BaSrYWO6 (space group P2) | r2SCAN+U | energy above hull 28 meV/atom | density 6.80 g/cm³
Tl2CdSnBr6 (space group R3) | r2SCAN + spin-orbit coupling | valence spin splitting 0.00 meV | valence spin splitting coefficient α 0.05 eV Å | conduction spin splitting 0.00 meV | conduction spin splitting coefficient α 0.07 eV Å
Fr2K5O2Br3 (space group I4/mmm) | r2SCAN+rVV10 | nearest neighbours (K–O) 2.59 Å | nearest neighbours (Fr–O) 2.78 Å | nearest neighbours (K–Br) 3.41 Å
strontium stannate (SrSnO3) (space group C2/c) | r2SCAN (remark: elastically unstable) | elastic constant (C44) 51.9 GPa | elastic constant (C55) 44.7 GPa | elastic constant (C66) -17.3 GPa | elastic constant (C15) -8.6 GPa | elastic constant (C25) -15.5 GPa | elastic constant (C35) 7.5 GPa
MgTiN2 (space group Pnma), for T = 300 K | r2SCAN | median speed (heat carriers along the best direction) 5.0 km/s | median lifetime (heat carriers along the best direction) 14 ps
cobalt diphosphide (CoP2) (space group P21/c) | r2SCAN | elastic constant (C44) 131 GPa | elastic constant (C55) 108 GPa | elastic constant (C66) 158 GPa | elastic constant (C15) 26.5 GPa | elastic constant (C25) -10.0 GPa | elastic constant (C35) -61.8 GPa
anti-ReO3 copper(I) nitride, sodium substitutional on copper (Na_{Cu}), on 1 of 24 sublattice sites | OFR2 (remark: doubtful: it includes the strain energy of another functional's geometry) | substitution energy -0.2 eV
alpha-strontium manganite (space group P63/mmc) | r2SCAN+U | field gradient Vzz (Mn) -0.63 ×10²¹ V/m² | field gradient's asymmetry (Mn) 0.00 | quadrupole coupling size (Mn) 5.04 MHz | highest NQR line (Mn) 1.51 MHz
(001)-oriented CuScZrS4 surface (space group Imma), outermost layer a half layer of Cu, subsurface Sc2S4 | r2SCAN | work function 5.2 eV
Au10Al2Bi (space group Fmmm) | r2SCAN | nearest neighbours (Au–Al) 2.63 Å | nearest neighbours (Au–Au) 2.82 Å | nearest neighbours (Au–Bi) 2.98 Å
TiBrClI2 (space group Cmmm), (2+2) SL | HSE06+D3 | calculated band gap 1.4 eV
copper zinc silicon sulfide (Cu2ZnSiS4) (space group Pmn21) | revPBE+D3 | lattice constant a 7.219 Å | lattice constant b 6.329 Å | lattice constant c 6.076 Å; vs observed: a = 7.437, b = 6.4, c = 6.139 Å (single crystal, 296 K, single-crystal X-ray diffraction, on the paper's own axes)
WMnNi2 (space group I4/mmm) | r2SCAN | states at Fermi level with spin-orbit coupling 0.57 per eV per atom | cohesive energy with spin-orbit coupling 4.98 eV/atom
Sr2Rh4GeSb3 (space group P-4m2) | r2SCAN | hydrostatic bulk modulus 97.3 GPa
Ca2GaGe (space group P21/m) | r2SCAN | electrons per atom (filled shells, Ge 4p) 3.7 | band centre from the Fermi level (filled shells, Ge 4p) -1.99 eV
actinium chloride (AcCl3) (space group P63/m), zirconium substitutional on actinium (Zr_{Ac}) | r2SCAN+rVV10 with HSE06 band edges | zero phonon line (hole capture at charge 0) 3.47 eV | relaxation energy (hole capture at charge 0) 0.81 eV | mean phonon energy (hole capture at charge 0) 25 meV | lower bound on the Huang Rhys factor (hole capture at charge 0) 32.9 | classical barrier to nonradiative capture (hole capture at charge 0) 2.16 eV | emission peak if radiative (hole capture at charge 0) 2.65 eV
zinc-blende gallium arsenide, silicon-vacancy pair (Si_{As}–V_{Ga}) | HSE06 (remark: Si_As–v_Ga(0) can rearrange into a lower defect; Si_As–v_Ga can rearrange into a lower defect) | transition level above valence band (0/-2) 0.55 eV | transition level below conduction band (0/-2) 0.80 eV
MoCo2 (space group Immm), (001) in-plane biaxial strain of +2% | PBEsol | lowest optical phonon at the zone centre (negative if imaginary) 135.5 cm⁻¹
NbRu2Au (space group P4/mmm) | HSE06 | calculated band gap 0.0 eV
CmVS3 (space group Pnma) | r2SCAN | hole mass (along c) 1.7 m_e | hole mass (along b) 1.8 m_e | hole mass (along a) 4.3 m_e
Sc10Al4O3 (space group I4/mmm) | r2SCAN | phonon-limited resistivity at 300 K along the best direction in r2SCAN, with any correction for spin-orbit coupling 62.06 μΩ cm
(001)-oriented BaCu2Si2O7 surface (space group Pnma), outermost layer 2 O, subsurface 2 Cu | r2SCAN | filled surface states above valence top 0.22 eV | empty surface states below conduction bottom 0.45 eV | tensile surface stress averaged over directions -0.7 N/m
Pd5Sb2Se2 (space group C2/m) | HSE06 | calculated band gap 0.0 eV
t-zirconium dioxide, magnesium interstitial (Mg_{i}), growth conditions giving the lowest defect formation energy | r2SCAN with HSE06 band edges (remark: further charges may be stable) | formation energy with Fermi level at valence band top (charge +2) -5.60 eV | formation energy with Fermi level at valence band top (charge +1) -0.58 eV
La2Ni3Ga5 (space group Ibam) | r2SCAN | net magnetic moment 0.0 μB/atom
Li2Ag2TiS4 (space group I-42m), for T = 300 K | r2SCAN | cubic forces at classical thermal displacements percent of harmonic 21 | four phonon percent of heat carrying phonons scattering 26 | tunnelling percent of conductivity 8
AgCu5 (space group P4/mmm) | WC | volume 12 Å³/atom
NbMn4P5 (space group Pmn21), NSP calculation | r2SCAN | calculated band gap 0.0 eV
α-silver(II) fluoride (space group Pbca) | HSE06 | calculated band gap 2.6 eV; vs observed: band gap = 2.2 eV (alpha-AgF2, ceramic, spectroscopic ellipsometry)
(010)-oriented Au6In2Sn surface (space group C2/m), 8.0 Å thick film | r2SCAN+rVV10 (remark: doubtful) | density of states within about 0.2 eV of the Fermi level 0.306 states/eV per atom
Na4WO5 (space group P-1) | r2SCAN+rVV10 | largest acousto-optic figure of merit for longitudinal sound 1.34 10⁻¹⁵ s³/kg | largest Brillouin figure n⁷p²/ρv 72.0 10⁻⁹ m² s/kg | change of the mean refractive index with pressure 3.21 10⁻³ per GPa | largest stress-optic coefficient 4.02 per TPa
BaGe4O9 (space group P321), neutral Ba vacancy, Ba-rich | r2SCAN | unrelaxed formation energy 12.88 eV | change of net moment 2 μB